Simulation summary

Q: What does hybrid DFT (HSE06) give for Si7 Sn1 (I$\bar{4}$2m, No. 121) (at the lattice parameters of GeSi$_{7}$)?
A: The theoretical band gap is 0.89 eV.

Q: What does r2SCANh give for Al5 As2 P1 Sb2 (Imm2, No. 44)?
A: The theoretical band gap is 1.78 eV.

Task: estimate the hybrid DFT (HSE06) result for Sc2 Te6 Tl3 Y1 (C2/m, No. 12).
Answer: theoretical band gap 0.69 eV

Task: estimate the hybrid DFT (HSE06) result for Pd3 V2 (I4/mmm, No. 139).
Answer: theoretical band gap 0.00 eV

Q: What does AM05 give for the (10-10) surface of KBaSb (P63/mmc) (10.3 Å film)?
A: The theoretical band gap is 0.00 eV.

Task: estimate the HSE12 result for CsRbSnI6 (I-4m2).
Answer: theoretical band gap 0.91 eV

Task: estimate the hybrid DFT (HSE06) result for FrCrP2S7 (C2).
Answer: theoretical band gap 3.11 eV

Q: What does hybrid DFT (HSE06) give for Mo2 S5 Te3 Zr2 (P3m1, No. 156) (at the lattice parameters of Mo$_{2}$W$_{2}$S$_{5}$Te$_{3}$)?
A: The theoretical band gap is 0.00 eV.

Q: What does G0W0 with spin-orbit coupling give for CuAu-I ordered InGaAs$_{2}$ (P$\bar{4}$m2, No. 115)?
A: The theoretical band gap is 0.54 eV.
Experimentally, Ga0.5In0.5As (alloy) has a band gap of 0.8 eV (polycrystal, 100 K, direct, n = 5e16 to 2.5e18 cm-3, photoconductivity).

Task: estimate the r2SCAN+rVV10 result for HgScCl3 (R-3).
Answer: theoretical band gap 1.01 eV

Task: estimate the DFT-PBEsol result for Mg6 S2 Se1 Te3 (P31m, No. 157) (ε$_{biax}$ = -0.5% in the (0001) plane).
Answer: theoretical band gap 1.50 eV

Q: What does hybrid DFT (HSE06) give for Cd1 Nb8 (I4/mmm, No. 139)?
A: The theoretical band gap is 0.00 eV.

Q: What does hybrid DFT (HSE06) give for CdI2-type HfS$_{2}$?
A: The theoretical band gap is 1.86 eV.
Measurements on HfS2 (P-3m1) find a band gap of 2.06 eV (an indirect gap, at 20 K, by optical transmittance and thermoreflectance, on a single crystal).

Task: estimate the hybrid DFT (HSE06) result for Al2 Mn1 Te4 (I$\bar{4}$2m, No. 121).
Answer: theoretical band gap 1.98 eV

Q: What does DFT (r2SCAN) give for Ni3 Pd1 Sc4 (R$\bar{3}$m, No. 166) (ε$_{biax}$ = -1% in the (0001) plane)?
A: The theoretical band gap is 0.00 eV.

Task: estimate the HSEsol result for chalcopyrite ZnSnP$_{2}$ (I$\bar{4}$2d, No. 122).
Answer: theoretical band gap 1.74 eV
When it is measured, the band gap is 1.45 eV (298 K).

Task: estimate the r2SCAN+rVV10 result for Cl2 F16 O8 Pb9 (R$\bar{3}$, No. 148).
Answer: theoretical band gap 5.23 eV

Q: What does DFT (r2SCAN) give for Li1 O2 Pr1 (P2$_{1}$/c, No. 14) (remark: 4f levels left out)?
A: The theoretical band gap is 3.99 eV.

Q: What does evGW@r2SCAN give for GaAl3P4 (Amm2)?
A: The theoretical band gap is 2.53 eV.

Q: What does DFT (r2SCAN) give for Ca6 Co2 Sn7 (C2/m, No. 12)?
A: The theoretical band gap is 0.00 eV.

Q: What does r2SCAN+rVV10 give for Ba1 Ca1 Si1 (Pnma, No. 62)?
A: The theoretical band gap is 0.40 eV.

Q: What does hybrid DFT (HSE06) give for Ba2 O6 Ti1 Zr1 (Fm$\bar{3}$m, No. 225)?
A: The theoretical band gap is 3.87 eV.
As measured, Ba2 O6 Ti1 Zr1 (alloy, Pm-3m) has a band gap of 3.3 eV (diffuse reflectance).

Q: What does hybrid DFT (HSE06) give for B2 Cs4 O5 (Cm, No. 8)?
A: The theoretical band gap is 4.04 eV.

Q: What does DFT (r2SCAN) give for Nb8 V1 (I4/mmm, No. 139)?
A: The theoretical band gap is 0.00 eV.